compound	space group	case	functional	remark	result	measured
HfF4	P42/m	-	r²SCAN	-	volume per atom 11.9 Å^3/atom	HfF4 (C2/c): volume 11.89 Å³/atom (diffraction)
BaGeTeO6	No. 163	for T = 600 K	r²SCAN	-	median phonon group velocity (heat-carrying modes, κ_max direction) 2.1 km/s; median relaxation time of heat-carrying phonons along the highest-κ direction 4.5 ps	-
C17H11MnN5S2	No. 15	-	HSE06	-	calculated bandgap 2.54 eV	-
BaMg2Zr2O7	No. 139	-	r²SCAN	-	formation energy -3.36 eV per atom	-
LiN3 (lithium azide)	No. 12	C_N, 2d (0, 0.5, 0.5), μi fixed by equilibrium with the decomposition products	r²SCAN with HSE06 band edges	further charges may be stable	E_f(q = 0, EF = E_VBM) 1.58 eV; E_f(q = -1, EF = E_VBM) 3.92 eV	-
Zn3Sn2O7	No. 36	for T = 300 K	r²SCAN	-	cubic anharmonic force as a percentage of the harmonic force at classical thermal displacements 16; percentage contribution of four-phonon processes to the scattering of heat-carrying phonons 11; coherence contribution to lattice thermal conductivity in percent 10	-
Sc5Al2Sn	No. 140	-	r²SCAN	metallic, and in good metals electrons carry most of the heat	ratio of bulk modulus to shear modulus 1.57; longitudinal speed of sound 5.97 km/s; transverse sound velocity 3.50 km/s; average acoustic velocity 3.88 km/s; ΘD 413 K; minimum phonon thermal conductivity 0.92 W m⁻¹ K⁻¹	-
SrCr2O7 (strontium dichromate)	No. 137	-	r²SCAN	-	volume per atom 14.9 Å^3/atom	volume 14.85 Å³/atom (diffraction)
Sc4C3	I-43d	Zr on Sc's site, in the growth that favours it most	r²SCAN with HSE06 band edges	further charges may be stable	E_f(q = +1, EF = E_VBM) 0.38 eV; E_f(q = 0, EF = E_VBM) 1.39 eV	-
amorphous 47ZrO2·30MgO·23TiO2	-	-	r²SCAN	a learned potential made the glass	static dielectric constant 19.792	-
Li6Ni2Ag	No. 12	-	PBEsol+DMFT	-	largest persistent d-electron local moment in the paramagnet 0.095 μB; instantaneous d-shell moment (maximum over sites) 0.884 μB; quasiparticle mass enhancement 1.244	-
NiRhTeO6	P42nm	-	r²SCAN+U	-	volume magnetization μ0M 0.36 T	-
Ba2AuAl4Ge3	No. 115	-	r²SCAN	-	main component Vzz of the EFG tensor at Ba 3.25 ×10²¹ V/m²; η of the EFG at Ba 0.75; abs(CQ) for Ba 18.6 MHz; maximum barium nuclear quadrupole resonance (NQR) frequency 10.1 MHz	-
SbAsOSeS	P21/c	O vacancy	the study of a defect in HSE06 (with r²SCAN+rVV10's lattice and size correction)	-	EC − ED (HSE06) 2.11 eV; acceptor transition level of the defect above the valence band maximum (HSE06) 2.17 eV; ΔE between deepest V_anion level and nearest band edge (HSE06) 0.67 eV	-
MgZrTa	No. 67	-	r²SCAN	-	number of interstitial electrons per formula unit 0.02	-
PtSi(011) [Pnma]/AlInN2(110) [Pmc21] [wurtzite (10-10)] junction	-	-	r²SCAN+rVV10	this method failed a lab check: work of separation	interfacial work of separation 3.27 J/m^2	-
ScMgCu2Ga2	No. 164	-	r²SCAN	-	average Bader volume of Sc 11.1 Å3; average Bader volume of Mg 6.1 Å3; average Bader volume of Cu 18.6 Å3; average Bader volume of Ga 20.8 Å3	-
Hf3O3N2	No. 63	-	r²SCAN+rVV10	-	volume per atom 13.8 Å^3/atom	-
Ba3Au2Sn4	No. 12	-	r²SCAN	-	formation energy -0.77 eV per atom	-
GeI3	No. 148	external pressure of 2 GPa	HSE06+D3	-	volume per atom 37.6 Å^3/atom	-
Sn4Se3S	No. 6	-	r²SCAN+rVV10	-	C11 35.2 GPa; C12 32.0 GPa; C13 17.5 GPa; C22 78.5 GPa; C23 13.6 GPa; C33 55.6 GPa	-
Sc2Cr2C3	No. 12	-	r²SCAN	-	plasma energy ħω_p 2.11 eV; RMS Fermi velocity 2.71 ×10⁵ m/s; resistivity–mean free path product (ρλ) 31.0 ×10⁻¹⁶ Ω m²; minimum plasma energy ħω_p 1.29 eV; max. plasma freq. 2.84 eV; ρλ product along the best axis 17.3 ×10⁻¹⁶ Ω m²	-
Cr3C2 (chrome carbide)	No. 127	+0.5% biaxial strain parallel to (110)	OFR2	-	volume per atom 8.4 Å^3/atom	unstrained Cr3C2 (Pnma): volume 8.98 Å³/atom (diffraction)
LiLuMg12Se13S	No. 156	-	HSE06	-	calculated minimum vertical gap between the valence and conduction bands 1.60 eV	-
CdI2-type TiCl2	P-3m1	-	rVV10	-	formation energy -1.63 eV per atom	formation enthalpy -513.8 kJ/mol (298 K)
calcium ferrite-type magnesium aluminate	-	-	r²SCAN with HSE06 band edges	-	p-type pinning energy E_pin(p) − E_VBM 1.25 eV; n-type doping limit below the CBM 2.16 eV	-
Pa3N4Se	No. 123	-	r²SCAN	-	total spin moment (SOC included) 0.92 μB per formula unit	-
TlCuFeF6	C2	-	r²SCAN+U	-	E_above_hull 38 meV per atom; density 4.91 g/cm^3; energy of formation including the spin-orbit interaction -2.188 eV per atom	-
Nb6NiSn2	No. 189	-	r²SCAN	-	lightness in the CIE L*a*b* color space 79; a* value 0.00; b* 4; colour coordinate C* (CIELAB) 4	-
Ca2Pt3AuSn4	No. 115	-	r²SCAN	-	ε2 at 3 eV excluding the intraband (Drude) term 5.8; ε2 at 5 eV excluding the intraband (Drude) term 6.9	-
NbCu4	No. 87	-	r²SCAN	without LO-TO splitting	top zone-centre optical mode 248 cm^-1	-
wurtzite gallium phosphide	-	Mg_Ga	r²SCAN with HSE06 band edges	-	ε(0/-) − Ev 0.06 eV; Ec − ε(0/-) 2.11 eV	GaP (F-43m): defect level above the valence band 59.9 meV (for Mg, acceptor)